Within DFT-HSE06, ordered Mg₀.₅Cd₀.₅Se [#115] (-2.4% biaxial strain in the (001) plane) is found to have a calculated energy band gap of 2.46 eV.
Within DFT-HSE06, cubic tetraarsenic hexoxide is found to have a calculated energy band gap of 5.39 eV. In the lab, As4O6 (Fd-3m) shows a band gap of 4.0 eV (senarmontite type).
NaNdO₂ [#141] (start: r²SCAN) was studied in GW (G₀W₀@r2SCAN) (remark: 4f levels left out), where its calculated energy band gap equals 5.61 eV.
Within DFT-HSE06, Ca₂Lu₆O₁₂Sr [#174] is found to have a calculated energy band gap of 4.65 eV.
CaCl₄InRb [#107] was studied in DFT-HSE06, where its calculated energy band gap equals 4.46 eV.
Within DFT-HSE06, AsBa₂Br₂SbSr₂ [#10] is found to have a calculated energy band gap of 1.59 eV.
FeMg₃O₄ [#221] was studied in r2SCAN+rVV10 (remark: not the ground state; doubtful: the run may have ended in a false, metastable or unconverged electronic or spin state), where its calculated energy band gap equals 0.00 eV.
demicheleite-(Br) (bismuth sulfobromide) (on the r2SCAN+rVV10 structure) was studied in an optimally tuned hybrid with spin-orbit coupling, where its calculated energy band gap equals 2.22 eV. Experiment gives it an optical gap of 1.96 eV (optical absorption).
Within HISS, Cd₂MgO₅Zn₂ [#160] (+2% biaxial strain in the (10-10) plane, other dimensions held) is found to have a calculated energy band gap of 2.56 eV.
Within DFT-r2SCAN, INPr₂ [#194] (remark: 4f levels left out) is found to have a calculated energy band gap of 0.00 eV.
Within DFT-r2SCAN, rutile niobium dioxide is found to have a calculated energy band gap of 0.00 eV. Experiment gives NbO2 (I41/a) a band gap of 0.88 eV.
Within rMS-RPBEl, WP2 [C2/m] (-3% biaxial strain in the (100) plane) is found to have a calculated energy band gap of 0.00 eV. Experiment gives unstrained WP2 (Cmc21) a band gap of 0 eV (a metal, no gap).